Simulation summary

* Na₄NiRhO₆ (space group C2, no. 5): r²SCAN+U E above hull 26 meV atom⁻¹, ρ 4.49 g cm⁻³
* film of La₂SiO₅(100) (P2₁/c) on Si₂CN₄(100) (Aea2): r²SCAN+rVV10 with HSE06 band edges VBO (film relative to the substrate) 0.06 eV, CBO (film relative to the substrate) 0.54 eV
* Sc2Ti2O7 (space group C2/m): GW (G0W0 from PBE) computed band gap 5.84 eV
* Nb₃Mo₃SnSi (space group R3, no. 146): r2SCAN reflectance at 450 nm 57 %, reflectance at 550 nm 59 %, reflectance at 633 nm 59 %, reflectance at 650 nm 58 %
* Cd3ZnSe4 (space group P-43m), electrons: r²SCAN + spin-orbit coupling peak τ-scaled power factor σS²/τ at 300 K 1.3 ×10¹⁰ W/(m K² s), peak τ-scaled power factor σS²/τ at 600 K 3.5 ×10¹⁰ W/(m K² s), peak τ-scaled power factor σS²/τ at 900 K 6.3 ×10¹⁰ W/(m K² s)
* Tb₄Ir₇Ge₆ (space group Im3̄m, no. 229): r2SCAN average Bader charge of Tb 1.69 e, average Bader charge of Ir -0.95 e, average Bader charge of Ge -0.02 e
* orthorhombic YFeO3 (space group Pnma), at 600 K: r²SCAN+U third- to second-order force ratio F3/F2 in percent at classical thermal displacements 20, percentage contribution of four-phonon processes to the scattering of heat-carrying phonons 14, off-diagonal contribution to lattice thermal conductivity in percent 26
* apatite-type Pb₅(AsO₄)₃Cl: HSE06 computed lowest direct bandgap 4.52 eV, computed SOC-corrected band gap 3.97 eV, computed direct band gap with SOC 4.17 eV
* Au₃Zn₄ (space group R3̄m, no. 166): r2SCAN σ_abs/V for a small spherical nanoparticle in water at λ = 400–700 nm 19 μm²/μm³, σ_abs/V for a small spherical nanoparticle in water at λ = 700–1350 nm 2.1 μm²/μm³
* BaAlSi₅O₂N₇ (space group P1, no. 1): r2SCAN mean atomic volume 12.2 Å³/atom
* LaAgMgIn₄ (space group P4/mmm, no. 123): PBEsol mean atomic volume 24.6 Å³/atom
* Gd₂Nb₃Ge₄ (space group Pnma, no. 62): r2SCAN average Bader volume of Gd 17.3 Å^3, average Bader volume of Nb 16.7 Å^3, average Bader volume of Ge 21.8 Å^3
* ZnSc₂GeO₆ (space group R3, no. 146): r2SCAN ε∞ 4.28, lattice contribution to the static dielectric constant 13.8, optical index n 2.07, birefringence 0.046, reflectance in the transparent region below the gap 0.121, electronic dipole polarizability 13.4 Å³ per formula unit
* TiGeO₄ (space group I4̄m2, no. 119), under biaxial strain of -1.2% in the (001) plane: PBEsol wavenumber of the lowest-lying optical phonon at the Brillouin zone centre (negative if imaginary) 193.6 cm⁻¹, average κL at 300 K 19.73 W/m-K, phonon thermal conductivity along the c-axis at 300 K 13.34 W/m-K
* PbSnTe₂ (space group P4/mmm, no. 123), under biaxial strain of -0.75% in the (001) plane: PET-MAD-S 1.6 (machine-learned potential) mean atomic volume 33.4 Å³/atom
* tetragonal yttrium oxide fluoride, sulfur on the fluorine site, under the most favorable growth conditions for the defect: r²SCAN with HSE06 band edges formation energy for EF in the middle of the band gap 1.28 eV
* ilmenite FeTiO3 (space group R-3): AM05, under hydrostatic pressure bulk modulus K 197 GPa; vs expt.: bulk modulus = 177 GPa (high-pressure X-ray diffraction)
* SrCuAu4Zn2 (space group R-3m): r2SCAN absolute value of the nuclear quadrupole coupling constant of copper 1.89 MHz, highest pure quadrupole resonance frequency of copper 0.943 MHz, Vzz at the Zn nucleus 3.65 ×10²¹ V/m², asymmetry parameter of the electric field gradient at Zn 0.00, absolute value of the nuclear quadrupole coupling constant of zinc 10.8 MHz, highest pure quadrupole resonance frequency of zinc 3.23 MHz
* Cu3PS4 (space group Pmn21): r2SCAN E above hull 0.0 meV atom⁻¹, cohesive energy (E_coh) 3.73 eV atom⁻¹, ρ 4.24 g cm⁻³
* La₃CO₂ (space group Immm, no. 71): r2SCAN minimum La–O interatomic distance 2.60 angstrom, minimum La–C interatomic distance 2.63 angstrom
* titanium(II) bromide (space group P3̄m1, no. 164): r²SCAN+U+rVV10 maximum phonon frequency 261 cm⁻¹, highest LO phonon frequency at Γ 261 cm⁻¹, arithmetic mean of the phonon frequencies 140 cm⁻¹, Debye temperature from the first moment of the phonon density of states 268 K, widest phononic band gap 45 cm⁻¹, vibrational energy at 0 K 26.0 meV atom⁻¹
* NaTl3Se4 (space group P4/mcc), (210) surface: r2SCAN (remark: perhaps lowered by a distortion) E_surf 0.25 J/m2
* K₂CuBr₄ (space group P4/mmm, no. 123): HSE06 computed band gap 2.18 eV
* U₂PuO₆ (space group Immm, no. 71): r²SCAN+U E above hull 6 meV atom⁻¹, ρ 11.14 g cm⁻³